junction between CdS0.875Se0.125 and CdS0.625Se0.1875Te0.1875, coherently strained to (001)-oriented InP | HSE06 + SOC | conduction band offset Ec(CdS0.625Se0.1875Te0.1875) − Ec(CdS0.875Se0.125) 0.018 eV | valence band offset Ev(CdS0.875Se0.125) − Ev(CdS0.625Se0.1875Te0.1875) -0.552 eV | computed bandgap of CdS0.875Se0.125 1.969 eV | computed bandgap of CdS0.625Se0.1875Te0.1875 1.434 eV
C8H10Br2MnN4O2 (space group C2/c, monoclinic) | r²SCAN+rVV10 | band-gap shift per unit pressure -51.0 meV/GPa | computed V(dE_g/dV) 0.88 eV | computed change in the smallest direct energy gap per unit volumetric strain 0.88 eV | d ln M/d ln V 0.03 | inverse volume compressibility 17.3 GPa
HfTa(PO4)3 (space group R3c, rhombohedral) | r²SCAN | ratio of bulk modulus to shear modulus 2.32 | P-wave velocity VP 6.09 km/s | S-wave velocity VS 3.19 km/s | average speed of sound 3.56 km/s | Debye temperature 433 K | minimum lattice thermal conductivity 1.2 W m⁻¹ K⁻¹
In5P4Sb (space group Imm2, orthorhombic) | r²SCAN | lowest q = 0 optical phonon frequency ν_opt (minus sign if imaginary) 43.00 1/cm
crystalline NbZr on amorphous HfO2 with 4.5 O/nm² between them | r²SCAN with HSE06 band edges (remark: a learned potential made the glass; doubtful) | p-type barrier height 4.313 eV
C40 VSi2 (space group P6422) | vdW-DF3-opt2 | μ_spin(V) 0.00 μB
MgZnSe2 (space group Pmn21) | r²SCAN+rVV10 | compression modulus 58 GPa
YPS4 (space group I41/acd), at 600 K | r²SCAN | phonon frequency below which 50% of the heat is carried for a grain size of 100 nm 38 1/cm | phonon frequency below which 90% of the heat is carried for a grain size of 100 nm 91 1/cm
Sr4Mo3O10 (space group Immm, orthorhombic) | r²SCAN+U | bare plasma frequency ωpl 2.74 eV | root-mean-square Fermi velocity 5.77 ×10⁵ m/s | ρ0λ product 37.9 ×10⁻¹⁶ Ω m² | lowest Drude plasma frequency 0.11 eV | max. plasma freq. 4.74 eV | ρλ along the most favorable axis 12.6 ×10⁻¹⁶ Ω m²
Ca2AuSi2 (space group C2/m, monoclinic) | r²SCAN | density ρ 4.96 g/cc | energy relative to the most stable decomposition products 18 meV per atom | cohesive energy 4.07 eV/atom | N(EF) 0.32 per eV per atom
lithium nitridovanadate (Li7VN4) (space group P4_2/nmc, tetragonal), hole-type charge carriers | r²SCAN + SOC | maximum S²σ/τ at 300 K 5.1 ×10¹⁰ W/(m K² s) | maximum S²σ/τ at 600 K 14 ×10¹⁰ W/(m K² s) | maximum S²σ/τ at 900 K 27 ×10¹⁰ W/(m K² s)
magnesium chromate (MgCrO4) (space group C2/m, monoclinic), at 300 K | r²SCAN | force from third-order IFCs as % of that from second-order IFCs at classical thermal displacements 14 | percentage contribution of four-phonon processes to the scattering of heat-carrying phonons 38 | percentage contribution of tunneling to thermal conductivity 39
C2H7K2NO13V2 (space group P-1, triclinic) | r²SCAN+U+rVV10 | energy above the ground-state hull 447 meV per atom | density ρ 2.45 g/cc
scheelite calcium tungstate, +2.25% shear strain between [001] and [110] | GGA-PBEsol | static εr 12 [lab value: unstrained CaWO4 (I41/a): static permittivity = 10.7 (powder, microwave permittivity measurement)]
TaNb2Ga (space group P4/mmm, tetragonal) | r²SCAN | Im ε_inter at ħω = 3 eV 20 | Im ε_inter at ħω = 5 eV 14
BeCdZn2Te4 (space group P-4m2, tetragonal) | PBE0 | computed Eg^dir 2.966 eV
film of tetragonal Zr3Ge(100) on hexagonal SrPd5(10-10) | r²SCAN+rVV10 | work of interfacial separation 4.55 J/m2 | smallest cross-interface atomic separation 2.43 Å | contact potential difference Φ(Zr3Ge) − Φ(SrPd5) -1.92 eV
Ba16Mn7ZrO32 (space group C2/m) | r²SCAN+U | rigidity modulus 56 GPa | Young modulus 143 GPa
Hf2MnZn (001) (space group P4/mmm, tetragonal), outermost layer Hf, subsurface Mn and, on the other side, outermost layer Zn, subsurface Hf | r²SCAN | average surface formation energy 1.79 J/m2 | isotropic part of the mean tensile surface stress 3.6 N/m
Sr2La4As3N2 (space group I4/mmm, tetragonal) | r²SCAN+rVV10 | N(EF) 0.24 per eV per atom
Ca2NbVO6 (space group P-1) | r²SCAN+U shifted to the HSE06 gap | computed absorption onset relative to the band gap 0.97 eV | direct optical absorption onset E_onset at 10 μm⁻¹ 3.67 eV | α_dir(589 nm) 0.00 per μm | η_max of an ideal 0.5 μm thick solar cell (direct transitions only) 7.9 %
Y3Rh2Si3 (010) (space group Cmcm, orthorhombic), outermost layer 2 Y, subsurface 2 Si | r²SCAN | surface energy 1.1 J/m2
Ca3Pd4Bi2 (space group C2/m, monoclinic) | r²SCAN | main component Vzz of the EFG tensor at Bi -21.1 ×10²¹ V/m² | electric field gradient asymmetry η at the bismuth nucleus 0.28 | unsigned quadrupole coupling constant (QCC) of Bi 216 MHz | highest NQR transition frequency for Bi 35.7 MHz
Cs2CuCrSe4 (space group Fddd) | r²SCAN+rVV10 | bare plasma frequency ωpl 1.06 eV | root-mean-square Fermi velocity 1.54 ×10⁵ m/s | ρ0λ product 83.1 ×10⁻¹⁶ Ω m² | lowest Drude plasma frequency 0.42 eV | max. plasma freq. 1.68 eV | ρλ along the most favorable axis 38.2 ×10⁻¹⁶ Ω m²
La3BiSe2 (space group P-3m1, trigonal), at 0.5 GPa | vdW-DF2 | DOS near EF (about ±0.2 eV) 0.665 states/eV per atom
K2CuGa3Se6 (space group C2/c, monoclinic), on the r2SCAN+rVV10 structure | HSE06 | computed VBM–CBM gap 2.4 eV
Cs2Zn(SO4)2·6H2O Tutton's salt | r²SCAN | average electron effective mass 0.51 m_e
MgAlCrO4 (space group Imma, orthorhombic) | r²SCAN | rigidity modulus 93 GPa | Young modulus 240 GPa
La2CuO4 (space group Cmce), (010) surface, ending in O over La, from the bulk band edges | r²SCAN | E_vac − E_VBM 4.0 eV
Sm5Pt2O12 (space group C2/m) | HSE06 (remark: 4f levels left out) | computed single-spin-channel band gap 3.66 eV
Li4GaRuO6 (space group C2, monoclinic) | r²SCAN + SOC | MAE density 0.58 MJ/m³ | E_MAE 0.38 meV per magnetic atom
zinc gallate spinel, -0.8% uniaxial strain along [001] | PET-OMAD-S (machine-learned potential) | average volume per atom 10 Å³ per atom